Calculated properties

compound & symmetry & case & functional & remark & result & experiment \\
\hline
CoPtSe$_4$ & C2/m & - & r²SCAN+rVV10 & - & EFG V$_{zz}$ (Co) 2.64 ×10²¹ V/m²; quadrupole asymmetry parameter for cobalt 0.36; magnitude of e²qQ/h at the Co site 26.9 MHz; highest Co NQR frequency 5.68 MHz & - \\
Al$_4$CO$_4$ & Cmc2$_1$ & B at the C position & r²SCAN with HSE06 band edges & further charges may be stable & no-phonon line energy for hole trapping by the defect in charge state -1 2.83 eV; lattice relaxation energy for hole capture by the -1 charge state 0.94 eV; mean phonon energy E$_{ph}$ for capture of a hole by the -1 charge state 76 meV; lower bound on the HR factor for hole capture at charge -1 12.4; classical NMP hole-capture barrier (initial charge state -1) 0.95 eV; free-to-bound emission peak (radiative hole capture, initial q = -1) 1.89 eV & - \\
Ca$_2$CrTaO$_6$ & I4/m & - & HSE06 & - & maximum magnitude of the atomic-sphere moment μ(Cr) 2.40 Bohr magnetons & - \\
Rb$_2$TlMoBr$_6$ & Pmmn & - & r²SCAN+U+rVV10 & - & hull distance 48 meV atom⁻¹; ρ 4.24 g/cm³; formation enthalpy with spin-orbit coupling -1.305 eV per atom & - \\
TiFe2Rh & - & (110) film, about 8 Å thick, with Mn for the outermost Fe & r2SCAN & doubtful & D(E) averaged from about 0.2 eV below to about 0.2 eV above E$_F$ 0.737 states/eV per atom; spin polarization ratio near the Fermi energy -29.06 %; max. atomic spin moment m$_s$ 3.848 Bohr magnetons & - \\
La6As3TeSe2 & C2/m & - & r²SCAN+rVV10 & - & unscreened intraband plasma energy 3.75 eV; minimum Drude plasma frequency over polarization directions 3.60 eV; lowest-energy plasmon 1.43 eV; spectral width of the transmission window above the plasmon 0.48 eV; solar-weighted absorptance of an optically thick sample 60 %; visible light transmission (VLT) through a 10 nm film 64 % & - \\
La2YScTe4 & P2/m & - & r²SCAN+rVV10 & - & E$_{form}$ -1.62 eV per atom & - \\
Zr$_5$Sn$_3$Si & P6$_3$/mcm & - & r2SCAN & - & occupation n_3p per Si atom 2.8; DOS-weighted average of E − E$_F$ over occupied Si 3p states -3.02 eV & - \\
ordered Ta$_{1.5}$Nb$_{1.5}$Sn & Pmm2 & - & r2SCAN & - & L* value 79; CIELAB red-green coordinate a* 0.00; color parameter b* 3; CIELAB chroma C* 3 & - \\
NiPt$_4$Au & P4/mmm & - & r2SCAN & - & interband part of Im ε(ω) at a photon energy of 3 eV 11; interband part of Im ε(ω) at a photon energy of 5 eV 5.0 & - \\
SrSn$_5$As$_4$ (201) surface & P2/m & - & r2SCAN & - & γ$_{surf}$ 0.35 J/m2 & - \\
KMgSb & P4/nmm & - & r²SCAN+rVV10 & - & E(VB) − E(VB−1) 0.00 eV & - \\
delafossite AgInO$_2$ & R-3m & -2% biaxial strain in the (11-20) plane & HSE06 & - & average volume per atom 14.5 Å³ per atom & unstrained AgInO2 (R-3m): volume 14.63 Å³/atom (diffraction) \\
ordered Hg$_{0.25}$Zn$_{0.75}$Te & Pmn2$_1$ & interstitial H & the study of a defect in DD-RSH-CAM (with r²SCAN+rVV10's lattice and size correction) & - & defect acceptor level above the VBM (DD-RSH-CAM) 1.12 eV; min(E$_T$ − E$_V$, E$_C$ − E$_T$) for the deepest defect level in DD-RSH-CAM 0.96 eV; interstitial H donor level below the CBM (DD-RSH-CAM) 0.96 eV; DD-RSH-CAM defect formation energy of the +1 hydrogen interstitial at the valence band edge (relative to gaseous H$_2$) 1.15 eV & - \\
CsH$_5$I$_2$O$_6$F$_4$ & P2$_1$/c & - & r2SCAN & - & stiffness coefficient c$_{44}$ 13.1 GPa; stiffness coefficient c$_{55}$ 9.4 GPa; stiffness coefficient c$_{66}$ 8.6 GPa; stiffness coefficient c$_{15}$ -0.9 GPa; stiffness coefficient c$_{25}$ 0.3 GPa; stiffness coefficient c$_{35}$ 0.8 GPa & - \\
Ba$_3$BiAs & Cmmm & - & HSE06 & - & theoretical smallest valence-to-conduction band separation at the same k-point 0.12 eV; theoretical band-gap energy (incl. SOC) 0.00 eV & - \\